SrS [Pm-3m] was studied in r²SCAN, where its formation enthalpy equals -2.16 eV atom⁻¹. When SrS (Fm-3m) is measured, the formation enthalpy is -452.3 kJ/mol (298 K).
A (010)-oriented surface of CsKMo3O10 [P-1] (K termination above O, from the bulk band edges) was studied in r²SCAN, where its surface electron affinity χ equals 2.19 eV.
In4Al2Sb3As3 [P-4m2] (on the lattice of In4Ga2Sb3As3) was studied in GGA-PBEsol, where its B0 equals 53 GPa.
A missing Sn atom (v_Sn) in K3Na2SnP3 [Cmce] (at the chemical potential limit most favorable to the defect) was studied in r2SCAN+rVV10 with HSE06 band edges (remark: further charges may be stable), where its charge-state -2 formation energy (EF at the VB maximum) equals 5.18 eV, its charge-state -3 formation energy (EF at the VB maximum) equals 6.95 eV and its charge-state -4 formation energy (EF at the VB maximum) equals 9.05 eV.
SrTa4O11 [P6322] was studied in r²SCAN, where its nearest-neighbour Ta–O distance equals 1.96 Å and its nearest-neighbour Sr–O distance equals 2.52 Å.
Cd0.625Mg0.375S0.75Te0.25/InAs0.5P0.5 on InP(110) was studied in HSE06+SOC (remark: this method failed a lab check: barrier for electrons), where its band offset CBM(InAs0.5P0.5) − CBM(Cd0.625Mg0.375S0.75Te0.25) equals -0.296 eV.
Within HISS, a 2D slab of USbAsO6 (under an in-plane biaxial strain of +3%) (remark: doubtful) is found to have an electron affinity χ of 2.87 eV.
Within r2SCAN+rVV10, the Ag2ZnSnS4(001)/Cu2ZnSnS4(001) interface, coincidence cell 2 is found to have a separation work of 1.13 J/m^2, a minimum distance across the interface d_min of 2.32 Å and an interfacial dipole of -0.825 eV.
the MgGeAs2(001)/ZnTe(100) interface was studied in r2SCAN+rVV10, where its closest atomic contact across the interface equals 2.41 Å.
Within r2SCAN+U+rVV10, Ni2O3 [R-3c] is found to have a formation enthalpy of -0.94 eV atom⁻¹. In the lab, Ni2O3 (phase not stated) shows a formation enthalpy of -489.5 kJ/mol, or -1.015 eV/atom.
A (010)-oriented surface of PdCrO4 [Cmmm] (film thickness 9.5 Å) was studied in AM05 (remark: doubtful: it includes the strain energy of another functional's geometry), where its specific surface energy equals 0.66 J/m^2.
The (103) surface of Hf2Zn [I4/mmm] (ending in Hf2Zn over Hf2Zn) was studied in r²SCAN, where its outward relaxation of surface Hf atoms relative to the slab center equals -0.06 Å and its outward relaxation of surface Zn atoms relative to the slab center equals 0.01 Å.
Within r²SCAN, BaTiO3 [C2/m] is found to have a volume of 16.4 Å³/atom. As measured, BaTiO3 (R3m) has a volume of 12.84 Å³/atom (diffraction).
Within r2SCAN+U, K2Co(SeO3)2 [C2/m] is found to have an elastic constant C46 of 0.3 GPa.
Within r²SCAN, Mn2Ge [P63/mmc] (at a temperature of 300 K) (remark: metallic, and in good metals electrons carry most of the heat; the lattice part leaves out scattering by electrons, so may be too high) is found to have a lattice contribution to the thermal conductivity of 4.6 W/(m K), a phonon thermal conductivity of the isotopically pure crystal of 4.7 W/(m K), a κph with boundary scattering for 100 nm grains of 4.0 W/(m K), a lattice thermal diffusivity of 1.7 mm²/s, a CV of 2.71 MJ/(m³ K) and a heat-capacity-weighted phonon–phonon linewidth in per cent of frequency of 1.9.
Within r2SCAN+rVV10, a (01-12)-oriented surface of Ba4O3 [R-3m] (a half layer of O termination above Ba) is found to have a specific surface energy of 0.54 J/m^2.
Fe3Al [Pm-3n] was studied in r²SCAN, where its shear modulus equals 43 GPa.
Within HSE06, the (100) surface of ScZrTaO6 [P42nm] (4.8 Å film) is found to have a mean nearest-neighbour distance of 1.909 Å, a film thickness measured between the outermost atomic centers of 4.405 Å and a smallest interatomic separation of 1.845 Å.
Within r²SCAN, Ca2Zn4Ga3Sn [P-4m2] is found to have a lightness (L*) of 80, a CIELAB a* (+ red, − green) of -1, a CIELAB b* of 0.00 and a metric chroma C*ab of 1.
Within r²SCAN, the (11-20) surface of Ta2V2CN3 [P3m1] (6.2 Å film) is found to have a N(E) within ~0.2 eV of EF of 0.482 states/eV per atom.
P on the S site (P_S) in α-La2S3 (4c position, (x, y, z) = (0.15, 0.25, 0.78)) was studied in DD-RSH-CAM, where its trap level Et − Ev (+1/+3) equals 0.75 eV and its trap depth Ec − Et (+1/+3) equals 1.16 eV.
Within HSE06, AlPO4 [Ima2] is found to have a computed smallest direct band-gap energy Eg,dir of 7.41 eV and a computed band gap with SOC of 7.41 eV. Experimentally, AlPO4 (phase not stated) has an optical gap of 8.1 eV.
InGaSn2 [P4/mmm] was studied in HSE06, where its computed band gap Eg equals 0.00 eV.
Pt3ZnB [R-3m] was studied in r²SCAN, where its plasma energy ħω_p equals 3.59 eV, its Fermi-surface rms average of vF equals 6.35 ×10⁵ m/s, its λ × ρ0 equals 25.9 ×10⁻¹⁶ Ω m², its smallest principal plasma frequency equals 2.90 eV, its maximum plasma energy ħω_p equals 4.67 eV and its electrical resistivity times electron mean free path (ρ·λ) for transport along the best axis equals 16.5 ×10⁻¹⁶ Ω m².